[PBEsol+DMFT] rhombohedral TiIr₂RhAl₄ (No. 166), (112̄0)-oriented surface, 4.3 Å slab (remark: not the ground state): electronic specific heat coefficient C_el/T = 13.880 mJ/(mol K²)
[PBEsol+DMFT] hexagonal Zr₃RhFe₂Al₃ (No. 189): electronic specific heat coefficient C_el/T = 18.468 mJ/(mol K²)
[PBEsol+DMFT] tetragonal IrMn (No. 123), [110], [001] shear strain component = +1.2%: electronic specific heat coefficient C_el/T = 22.50 mJ/(mol K²)
[PBEsol+DMFT] WC-type molybdenum phosphide (MoP): electronic specific heat coefficient C_el/T = 1.968 mJ/(mol K²) [experimental value: Sommerfeld coefficient = 2.38 mJ/(mol K²) (from the heat capacity, on a single crystal)]
[PBEsol+DMFT] orthorhombic TiPdSi (No. 62), (010)-oriented surface, 3.7 Å slab: electronic specific heat coefficient C_el/T = 10.929 mJ/(mol K²)
[PBEsol+DMFT] rhombohedral Co₄Fe (No. 166): electronic specific heat coefficient C_el/T = 55.65 mJ/(mol K²)
[PBEsol+DMFT] cubic WCo (No. 221) (remark: not the ground state): electronic specific heat coefficient C_el/T = 17.430 mJ/(mol K²)
[PBEsol+DMFT] cubic Ti₃Si (No. 225): electronic specific heat coefficient C_el/T = 32.696 mJ/(mol K²)
[PBEsol+DMFT] CoNiSn (F-43m) (remark: not the ground state): electronic specific heat coefficient C_el/T = 14.967 mJ/(mol K²)
[PBEsol+DMFT] tetragonal VRh (No. 123): electronic specific heat coefficient C_el/T = 7.136 mJ/(mol K²)
[PBEsol+DMFT] monoclinic CrV₃P₄ (No. 6): electronic specific heat coefficient C_el/T = 12.616 mJ/(mol K²)
[PBEsol+DMFT] orthorhombic Mo₃Ga₂B₂ (No. 71): electronic specific heat coefficient C_el/T = 15.736 mJ/(mol K²)
[PBEsol+DMFT] tetragonal Co₄Cu (No. 87), (100)-oriented surface, 8.2 Å slab: electronic specific heat coefficient C_el/T = 130.30 mJ/(mol K²)
[PBEsol+DMFT] tetragonal Y₅CoHg₄ (No. 123), external pressure of 2 GPa: electronic specific heat coefficient C_el/T = 28.55 mJ/(mol K²)
[PBEsol+DMFT] monoclinic VSn₂PtS₈ (No. 10): electronic specific heat coefficient C_el/T = 26.50 mJ/(mol K²)
[PBEsol+DMFT] tetragonal TiW₂Mn (No. 129): electronic specific heat coefficient C_el/T = 5.752 mJ/(mol K²)